Simulation summary

With DFT-LDA, we obtain for Sc2ZrCo3 (space group P4/mmm, tetragonal) (remark: doubtful) a B_0 of 151 GPa. Calculations on NaWO3 (space group Pm-3m) with r2SCAN meta-GGA yield a B_0 of 231 GPa. Calculations on CaAu2In (space group Fm-3m, cubic) with PET-OMAD-S (machine-learned potential) yield a B_0 of 74 GPa. With revPBE, Reuss's bound, as under hydrostatic pressure, we obtain for magnesite (MgCO3) a B_0 of 90 GPa. Experimentally, MgCO3 (R-3c) has a bulk modulus of 112 GPa (calcite type, acoustic measurement). With r2SCAN meta-GGA, we obtain for MnPd9Ag2 (space group P4/mmm, tetragonal) a B_0 of 161 GPa. With r2SCAN meta-GGA, we obtain for Sc2Pd3PtGa2 (space group Pn-3m, cubic) a B_0 of 148 GPa. With r2SCAN meta-GGA, we obtain for WAl (space group P4/nmm, tetragonal) a B_0 of 199 GPa. Calculations on TiTaMo4 (space group Cmmm) with PET-MAD-S 1.6 (machine-learned potential) yield a B_0 of 178 GPa. Calculations on CuScTe2 (space group P3m1, trigonal) with r²SCAN+rVV10 yield a B_0 of 62 GPa. With EAM (force field), we obtain for AuAg3 (space group Pmm2) a B_0 of 110 GPa. With r2SCAN meta-GGA, we obtain for Ca2Al3Si (space group R-3m, rhombohedral) a B_0 of 66 GPa. Calculations on NbNi2 (space group Cmcm, orthorhombic) with DFT (PBEsol) yield a B_0 of 217 GPa. Calculations on AuSbS2 (space group C2/c) with r²SCAN+rVV10 yield a B_0 of 18 GPa. Calculations on orthorhombic SmMnO3 with r2SCAN meta-GGA yield a B_0 of 163 GPa. Experiment gives SmMnO3 (Pnma) a bulk modulus of 149 GPa (orthorhombic perovskite, 300 K, synchrotron powder XRD in diamond anvil cell). With HISS, we obtain for Mg8Cu2AlZn (space group P422, tetragonal) a B_0 of 51 GPa. With r2SCAN meta-GGA, we obtain for Sc3As2Te (space group P6_3/mmc, hexagonal) a B_0 of 84 GPa.